Computed values

Zn3Mg2S3Se2 [R3m] was studied in GGA-PBEsol (remark: doubtful), where its lattice thermal conductivity parallel to c (300 K) equals 5.157 W m⁻¹ K⁻¹.

Within r2SCAN+rVV10, amorphous Si44B37P19 oxide (remark: a learned potential made the glass) is found to have a density ρ of 2.13 g cm⁻³.

Within r²SCAN, NiZnSn intermetallic [P4/nmm] is found to have a density of states at the Fermi level with spin-orbit coupling of 0.50 per eV per atom.

Within r2SCAN+rVV10 shifted to the HSE06 gap, C23H27BrO4 [P1] is found to have a n(0) of 1.68, an electronic contribution to the dielectric constant of 2.81, a refractive index n (λ = 589 nm) of 1.71, a static electronic birefringence of 0.198, a Δn(589 nm) of 0.227 and an Abbe number of 31.

The 57Fe Mössbauer parameters of dimagnesium iron hexahydride [Fm-3m] was studied in r²SCAN, where its Fe IS vs. α-Fe equals -0.09 mm/s and its quadrupolar splitting for Fe equals 0.00 mm/s.

Within r2SCAN with HSE06 band edges, a promethium-for-lithium substitution in LiGeBO4 [I-4] (in the growth that favours it most) (remark: further charges may be stable) is found to have a formation energy at the VBM for charge state +2 of -4.17 eV, a formation energy at the VBM for charge state +1 of 0.69 eV and a formation energy at the VBM for charge state 0 of 4.67 eV.

Within r²SCAN, the interface between Zn and Si(111) is found to have an interface energy of 0.75 J m-2.

The 121Sb Mössbauer parameters of copper gold antimonide (CuAu6Sb) [P4/mmm] was studied in r²SCAN, where its δ_IS (Sb, rel. to InSb) equals -3.13 mm/s, its e²qQ for Sb equals -5.59 mm/s, its principal EFG component V_zz at the Sb site equals 12.8 ×10²¹ V/m² and its antimony electric field gradient (EFG) asymmetry parameter equals 0.00.

Within r2SCAN+D3(BJ), BeHF [I212121] (remark: without LO-TO splitting) is found to have a highest Γ-point phonon frequency of 2059 1/cm.

silver cadmium gallium fluoride (Ag2CdGaF8) [P2/m] was studied in r²SCAN, where its per-atom electron population of the occupied Ga(4p) states equals 0.5, its occupied Ga 4p band center relative to the valence band maximum equals -5.00 eV, its per-atom electron population of the occupied F(2p) states equals 5.7 and its occupied F 2p band center relative to the valence band maximum equals -3.82 eV.

Within r²SCAN, Nb4BC2 [Cmcm] is found to have a bare Drude plasma energy of 3.10 eV, a lowest principal unscreened plasma frequency of 2.77 eV, a lowest plasmon excitation energy of 22.40 eV, a −Re(ε)/Im(ε) at a wavelength of 633 nm of 0.05, a solar absorptance of an opaque sample of 42 % and a VLT (10 nm film) of 22 %.

Within r2SCAN+rVV10, Ba4PdBi8 [Pmm2] is found to have a density of states at the Fermi level with spin-orbit coupling of 0.45 per eV per atom.

LaMgSn6 intermetallic [P4/mmm] was studied in r²SCAN, where its atomic volume equals 26.6 Å^3/atom.

triniobium germanide [I-4] was studied in r²SCAN, where its atomic volume equals 17.5 Å^3/atom. As measured, Nb3Ge (Pm-3n) has a volume of 17.25 Å³/atom (diffraction).

Fe2ZnGa intermetallic [P4/mmm] was studied in r²SCAN, where its elastic constant C11 equals 161 GPa, its elastic constant C12 equals 152 GPa, its elastic constant C13 equals 105 GPa, its elastic constant C33 equals 202 GPa, its elastic constant C44 equals 78.3 GPa and its elastic constant C66 equals 131 GPa.

Within r2SCAN with HSE06 band edges, crystalline NbRu on top of a-HfO2, interfacial oxygen 7 nm⁻² (remark: a learned potential made the glass; doubtful) is found to have a p-type Schottky barrier height of 3.441 eV.

Within r²SCAN, Al7Sr6O16F [I-42d] is found to have an energy offset between the first and second valence bands of 0.00 eV.

A neutral vacancy on the silicon sublattice (next to 1 Ge, 1 Si and 2 Sn) in Sn3Ge3Si [Cm] (42-atom cell, from the pure elements) was studied in rev-vdW-DF2 (remark: doubtful: it includes the strain energy of another functional's geometry), where its formation energy equals 0.95 eV.

Within r²SCAN, HfBaGe2O7 [C2] is found to have an energy above hull (E_hull) of 49 meV atom⁻¹, an atomization energy per atom of 5.91 eV per atom, a density ρ of 6.02 g cm⁻³ and a DFT+SOC formation energy of -2.634 eV per atom.

Within r²SCAN, Ti2NbPt intermetallic [Ama2] is found to have an atomic volume of 16.3 Å^3/atom.

Within r²SCAN, Ni8Ru intermetallic [I4/mmm] is found to have a ⟨ε_2^inter⟩ (800–2500 nm) of 53.

Cu2AgPS4 [Pmn21] was studied in r²SCAN, where its square of the largest thickness-shear coupling factor k equals 1.3 %, its maximum clamped-film piezoelectric constant e_31,f equals 0.28 C/m2 and its energy harvesting figure of merit in the optimum orientation equals 0.9 GPa.

Within r²SCAN, zirconium sulfide (Zr2S3) [C2/m] is found to have an average Bader volume of Zr of 13.1 Å3 and an average Bader volume of S of 25.4 Å3.

eta-AuSn4 [Ccce] (+2% uniaxial strain along [010]) was studied in GGA-PBEsol, where its atomic volume equals 25.0 Å^3/atom. As measured, unstrained AuSn4 (Aea2) has a volume of 24.84 Å³/atom (diffraction).

ordered Ga0.7Al0.3 [P-1] was studied in mBEEF, where its density of states within about 0.4 eV of the Fermi energy equals 0.376 states/eV per atom.

Within r²SCAN, Sc4SbTe4 [C2/m] (+2% uniaxial strain along [001]) is found to have a length of lattice vector a of 13.84 angstrom, a lattice parameter b of 4.123 angstrom, a c of 10.39 angstrom, a density ρ of 5.293 g cm⁻³, an average nearest-neighbor distance ⟨d_NN⟩ of 2.921 angstrom and a min. Te–1NN distance of 2.911 angstrom.

BaSi2-type strontium digermanide was studied in r²SCAN (remark: without LO-TO splitting), where its highest Γ-point phonon frequency equals 290 1/cm.

magnesium platinum antimonide (Mg4Pt5Sb4) [R3m] was studied in r²SCAN, where its worst-axis resistivity scaling figure of merit ρ_0 × λ equals 31.6 ×10⁻¹⁶ Ω m².

Within HSE06, manganese platinum fluoride (MnPtF6) [R-3] is found to have an electronic contribution to the dielectric constant of 2.94, an index of refraction of 1.71, a birefringence of 0.052, a reflectivity below the band gap of 0.069 and an α_el of 9.92 Å³ per formula unit.

a-Ge23Se68Te9 was studied in r2SCAN+rVV10 (remark: a learned potential made the glass), where its high-frequency dielectric constant equals 6.89 and its static dielectric constant equals 9.10.

hafnium silicide (Hf3Si2) [P4/mbm] (at 600 K) was studied in r²SCAN, where its 100 × F_cubic/F_harmonic at classical thermal displacements equals 17, its % of heat-carrying phonon scattering from 4ph processes equals 22 and its percentage of κ_lat carried by phonon coherences equals 1.

Within r²SCAN, beryllium zinc sulfide (BeZnS2) [P-4m2] (+3% biaxial strain in the (001) plane, other dimensions held) is found to have a strain energy of 16.64 meV atom⁻¹ and an average of the two in-plane principal stresses (tension taken as positive) of 5.106 GPa.